Calculated properties

Task: estimate the a Pourbaix diagram (r2SCAN, with tabulated energies of ions and oxides) result for rhombohedral Al4Pd3Ge in R3m (pH: 7).
Answer: thermodynamic driving force for aqueous decomposition at pH 7 and a potential of 1.23 V 4.52 eV/atom, dissolved plus gaseous atom fraction on an O- and H-free basis (pH = 7, E = 1.23 V) 0.00 % and volume ratio of oxygen-containing solid products to the parent phase at pH 7 and 1.23 V 2.0

Q: What does DFT (r2SCAN) give for ordered Hf0.5Zr0.5O2 in I41/a?
A: The average Bader charge of Hf is 2.74 e, the average Bader charge of Zr is 2.70 e and the average Bader charge of O is -1.36 e.

Q: What does r2SCAN+rVV10 give for Ag(001) on CaF2(111) (fluorite structure) (remark: this method failed a lab check: a work of adhesion's change between two substrates)?
A: The interfacial cleavage energy is 0.41 J/m2, the effective work of adhesion min(W_sep, 2γ_metal) is 0.41 J/m2 and the equilibrium wetting angle θeq is 133 °.

Q: What does DFT (r2SCAN) give for a F–O defect pair (F_i–O_F) in cubic CaF2 in Fm-3m?
A: The (0/−) acceptor level above the valence band is 2.60 eV.

Task: estimate the DFT (r2SCAN) result for MgPt2 in C2/m.
Answer: Drude plasma energy ħΩ_p 4.75 eV, square root of the mean-square Fermi velocity 5.08 ×10⁵ m/s, bulk resistivity × electron mean free path 12.3 ×10⁻¹⁶ Ω m², minimum unscreened plasma frequency 3.87 eV, maximum plasma frequency 5.26 eV and ρ × λ (best axis) 10.5 ×10⁻¹⁶ Ω m²

Q: What does DFT (r2SCAN) give for monoclinic InP3O9 in Cc?
A: The incompressibility is 50 GPa.

Task: estimate the r2SCAN+U result for SrTi11O20 in P-1.
Answer: CBM effective mass 12.00 mₑ

Q: What does r2SCAN shifted to the HSE06 gap give for triclinic Np4CdO12 in P-1?
A: The long-wavelength refractive index is 2.08, the clamped-ion dielectric permittivity ε(∞) is 4.31, the 589 nm refractive index is 2.16, the birefringence in the long-wavelength limit is 0.111, the birefringence at a wavelength of 589 nm is 0.135 and the νd is 13.